formula	space group	system	method	remark	result	experiment
Fe2Co	Fd-3m	constrained to the Fe2Pd lattice	r2SCAN	without LO-TO splitting	highest-frequency Γ mode without LO–TO splitting 434 1/cm	-
K2TiSi3O9	P6_3/m	-	r2SCAN	-	calculated E_gap 3.84 eV	-
L12 TaIr3	-	-	r2SCAN	-	absolute Raman scattering efficiency of the strongest line 0 ×10⁻⁹ per cm per sr; total Raman efficiency S_tot 0 ×10⁻⁹ per cm per sr	-
Lu6TeO12	R-3	-	r2SCAN	without LO-TO splitting	highest-frequency Γ mode without LO–TO splitting 712 1/cm	-
CsMnPuF6	P312	-	r²SCAN+U	-	modulus of the Mn atomic spin moment with SO coupling 4.27 Bohr magnetons; modulus of the Pu atomic spin moment with SO coupling 4.23 Bohr magnetons; net spin moment with SOC 0.14 μB per formula unit	-
ordered AgGa0.5Al0.5Se2	I-4	T/K = 300	r²SCAN+rVV10	-	lattice thermal conductivity 0.64 W m-1 K-1; isotopically pure lattice thermal conductivity 0.65 W m-1 K-1; phonon thermal conductivity κ_ph in grains of size 100 nm 0.59 W m-1 K-1; thermal diffusivity α (lattice only) 0.40 mm²/s; ρc_v 1.60 MJ/(m³ K); anharmonic phonon line width in % of frequency (heat-capacity-weighted average) 5.1	-
YMn2BC	Cm	-	r²SCAN with spin–orbit coupling	-	magnetic polarization J (spin only) 0.20 T	-
Li3MnV2Se6	C2/m	-	r2SCAN	-	orbital-resolved DOS at E_F for Mn 3d (eV⁻¹ per Mn atom) 0.51; orbital-resolved DOS at E_F for V 3d (eV⁻¹ per V atom) 0.27; orbital-resolved DOS at E_F for Se 4p (eV⁻¹ per Se atom) 0.27	-
La2PdPtSb2	P3m1	-	r²SCAN+rVV10	-	Pd–Sb nearest-neighbor distance 2.66 Å; Pt–Sb nearest-neighbor distance 2.66 Å; La–Pt nearest-neighbor distance 3.24 Å; La–Pd nearest-neighbor distance 3.25 Å	-
K3Ca2SbO6	C2/m	-	HSE06	-	calculated smallest direct gap 4.71 eV	-
β-gallium sesquioxide	-	carbon replacing oxygen next to zinc replacing gallium (C_O–Zn_Ga)	HSE06	-	metastable transition level (+4/+3) above E_v 1.27 eV; metastable transition level (+4/+3) below E_c 2.92 eV; metastable triple donor level (+3/+2) above E_v 3.42 eV; metastable triple donor level (+3/+2) below E_c 0.76 eV; metastable double donor level (+2/+1) above E_v 2.84 eV; metastable double donor level (+2/+1) below E_c 1.35 eV	-
Ga2GeTe	I-42d	interstitial Ge, in the growth that favours it most	r²SCAN+rVV10 with HSE06 band edges	further charges may be stable	charge-state +2 formation energy (E_F at the VB maximum) 1.95 eV; charge-state +1 formation energy (E_F at the VB maximum) 2.79 eV; charge-state 0 formation energy (E_F at the VB maximum) 3.01 eV; charge-state -1 formation energy (E_F at the VB maximum) 3.89 eV; charge-state -2 formation energy (E_F at the VB maximum) 4.65 eV	-
P63/mmc TaS2(0001) on Pm-3m ZrRu(110), fit 3	-	-	r²SCAN+rVV10	-	work per unit area to separate the interface into two free surfaces 2.52 J/m2; d_min (film–substrate) 2.34 Å; work function of the film minus that of the substrate 1.81 eV	-
CaMoN2	P6_3/mmc	-	r2SCAN	-	volume per atom 11.2 Å^3/atom	-
KNaAl2O(AsO4)2	Pnma	-	r2SCAN	-	B/G ratio 1.68; P-wave velocity V_P 6.01 km s⁻¹; shear sound velocity 3.46 km s⁻¹; average sound velocity 3.85 km s⁻¹; θ_D 489 K; κ_min 1.3 W m-1 K-1	-
W(110) on CdF2(111) (fluorite structure)	-	-	r²SCAN+rVV10	this method failed a lab check: a work of adhesion's change between two substrates	reversible work per unit area to separate the interface into two free surfaces 1.35 J/m2; work of adhesion W_ad (at most 2γ_metal) 1.35 J/m2; wetting angle 131 °	-
low-temperature phase MnBi	P63/mmc	-	r2SCAN	-	Raman shift of the strongest line 74 1/cm	-
orthorhombic perovskite sodium nickel trifluoride	-	-	r²SCAN+U	-	volume per atom 11.3 Å^3/atom	volume 11.42 Å³/atom (293 K, diffraction)
Ti2TaFe3	P4/mmm	-	r2SCAN	-	orbital-resolved DOS at E_F for Ti 3d (eV⁻¹ per Ti atom) 0.36; orbital-resolved DOS at E_F for Ta 5d (eV⁻¹ per Ta atom) 0.42; orbital-resolved DOS at E_F for Fe 3d (eV⁻¹ per Fe atom) 0.42	-
Ca6HfS8	Fm-3m	holes	HSE06 with spin–orbit coupling	-	Seebeck coefficient α for a doping density of 1e+18/cm³ at 600 K 671 μV K⁻¹; Seebeck coefficient α for a doping density of 1e+19/cm³ at 600 K 474 μV K⁻¹; Seebeck coefficient α for a doping density of 1e+20/cm³ at 600 K 281 μV K⁻¹; Seebeck coefficient α for a doping density of 1e+21/cm³ at 600 K 124 μV K⁻¹	-
HfMoSi	Fmmm	-	PBEsol	-	bulk modulus B_0 191 GPa	-
cubic HfRu(110)/hexagonal WSe2(0001)	-	-	r²SCAN+rVV10	-	d_min (film–substrate) 2.60 Å; dipole-induced potential shift at the interface 0.171 eV	-
HfFe6Ge6	P6/mmm	-	r2SCAN	-	modulus of the Fe atomic spin moment with SO coupling 2.52 Bohr magnetons	-
SrMgS2	P4/mmm	-	r2SCAN	-	electron band mass 0.23 m_0	-
Ag2CuPSe4	I-4	-	PET-MAD-S 1.6 (machine-learned potential)	-	ΔE_f -0.18 eV/atom	-
CaFe2Al3	P4/mmm	+3.38% shear strain between [110] and [001]	PBEsol	doubtful: it relaxed to a cell whose proportions differ from the given one's by over 8%	calculated E_gap 0.00 eV	-
Gd3Rh2Cd3	P-62m	155Gd Mössbauer parameters	r2SCAN	-	Gd IS (vs. SmPd3 source) 0.24 mm/s; Gd Mössbauer quadrupole coupling constant e²qQ 5.29 mm/s; electric field gradient V_zz at Gd 12.0 ×10²¹ V/m²; η of the EFG at Gd 0.08	-
V3FePd12	P4/mmm	-	r²SCAN with spin–orbit coupling	-	magnetic anisotropy energy density 0.49 MJ/m³; MCA energy 0.18 meV per magnetic atom; anisotropy field 4.1 T; magnetic hardness parameter √(K/(μ₀M_s²)) 2.61; theoretical maximum energy product 18 kJ/m³; magnetic polarization J (spin only) 0.30 T	-
(0 0 1)-oriented Cs2LiMgAsSe surface	C2/m	-	r²SCAN+rVV10	-	surface ionization potential (semilocal DFT) 1.63 eV; depth of the conduction band minimum below the vacuum level in semilocal DFT -0.17 eV	-
BiGaSe2	R-3m	-	r²SCAN+D4	-	crystallographic density D_x 7.01 g/cm³; ΔE vs. competing phases 211 meV/atom; electronic DOS g(E_F) 0.01 per eV per atom	-
LiCoF6	P-1	-	r²SCAN+U	-	net magnetization 0.00 μB per atom	-
CeTeCl	Pnma	(001) surface, ending in Cl over Ce	r²SCAN+rVV10	-	mean tensile surface stress (τ_11 + τ_22)/2 1.6 N/m	-